Simulation summary

2Ha-tantalum(IV) selenide by HSE06 → computed band gap 0.47 eV; vs expt.: band gap 0 eV (a metal, no gap)
rhombohedral Dy2Ho2Ir3 (space group R-3m, #166) by r2SCAN → formation energy -0.95 eV per atom